## TbFe4Ge2 (#136)
DFT (r2SCAN) results
average volume per atom: 15.2 A^3/atom

## Fe3Pt2Pd3 (#115), biaxial ε_∥ = +3%, (001) plane
MACE-MPA-0 (machine-learned potential) results
average volume per atom: 14.7 A^3/atom

## RuO4 (C2/c), at 1.5 GPa
rVV10 results
average volume per atom: 13.9 A^3/atom

## BiNi2Te3 (#12)
r2SCAN+rVV10 results
average volume per atom: 23.4 A^3/atom

## Re3B (#63)
r2SCAN+D3 results
average volume per atom: 12.2 A^3/atom
measured: volume = 12.21 Å³/atom (diffraction)

## defect chalcopyrite HgIn2Se4
B3LYP results
average volume per atom: 31.7 A^3/atom
measured: volume = 28.00 Å³/atom (diffraction)

## Ti5Ni3 (#123), biaxial ε_∥ = -2.4%, (001) plane
SevenNet-0 (machine-learned potential) results
average volume per atom: 14.0 A^3/atom

## MoTeSe (#186)
optB86b-vdW results
average volume per atom: 22.8 A^3/atom

## orthorhombic MoB, biaxial ε_∥ = +0.8%, (001) plane
DFT (r2SCAN) results
average volume per atom: 10.4 A^3/atom
measured: unstrained MoB (I41/amd): volume = 10.23 Å³/atom (diffraction)

## BaPdIn (#12)
DFT (r2SCAN) results
average volume per atom: 29.4 A^3/atom

## K2PbGeBr6 (#146)
DFT (LDA) results
remark: doubtful: it relaxed to a cell whose proportions differ from the given one's by over 8%
average volume per atom: 32.7 A^3/atom

## WRhPt3 (C2/c)
DFT (r2SCAN) results
average volume per atom: 14.9 A^3/atom

## NiAl (#59)
PET-OMAD-S (machine-learned potential) results
average volume per atom: 11.9 A^3/atom
measured: NiAl (Pm-3m): volume = 11.96 Å³/atom (diffraction)

## Sc3AsS2 (#164)
DFT (r2SCAN) results
average volume per atom: 18.6 A^3/atom

## Tl2Se3 (C2/c)
DFT (PBEsol) results
average volume per atom: 26.5 A^3/atom

## Ba3Sn2GeF18 (#155)
DFT (PBEsol) results
average volume per atom: 17.6 A^3/atom

## In4Al4NAs7 (#160), at 3 gigapascals
HISS results
average volume per atom: 22.6 A^3/atom

## Mg2Hg3S2Te3 (#160)
DFT (r2SCAN) results
average volume per atom: 30.6 A^3/atom

## Ga2BPAs2 (#44), biaxial ε_∥ = +1%, (001) plane
DFT (r2SCAN) results
average volume per atom: 18.8 A^3/atom

## Ba2Sn3O8 (#12)
DFT (r2SCAN) results
average volume per atom: 16.2 A^3/atom

## ordered AlP0.25As0.75 (#160), at 6 gigapascals
PET-OMAD-S (machine-learned potential) results
average volume per atom: 20.7 A^3/atom

## CuCdPtO4 (#74)
DFT (r2SCAN) results
average volume per atom: 12.3 A^3/atom

## Mg5Pd2Pt (Pbam)
DFT (r2SCAN) results
average volume per atom: 16.9 A^3/atom

## Ba2ScHO3 (#129)
DFT (r2SCAN) results
average volume per atom: 17.1 A^3/atom

## KAgTiF6 (#149)
AM05 results
average volume per atom: 17.9 A^3/atom

## CuNiZn2Ge (P2/c), 2 + 2 superlattice
MACE-MPA-0 (machine-learned potential) results
average volume per atom: 14.6 A^3/atom

## La4Bi2Te (I4/mmm)
r2SCAN+rVV10 results
average volume per atom: 34.6 A^3/atom

## chalcopyrite ZnGeP2, +2% strain applied along the [110] axis
DFT (PBEsol) results
average volume per atom: 20.0 A^3/atom
measured: unstrained ZnGeP2 (I-42d): volume = 20.05 Å³/atom (diffraction)

## bcc Sn (#229)
MS0 results
average volume per atom: 25.7 A^3/atom
measured: Sn (I41/amd): volume = 27.05 Å³/atom (diffraction)

## TiTa6W2 (#12)
DFT (r2SCAN) results
average volume per atom: 17.4 A^3/atom

## CaMn3Br8 (#166)
r2SCAN+U+rVV10 results
average volume per atom: 28.2 A^3/atom

## BaB5C2N2H3 (#8)
DFT (r2SCAN) results
average volume per atom: 10.1 A^3/atom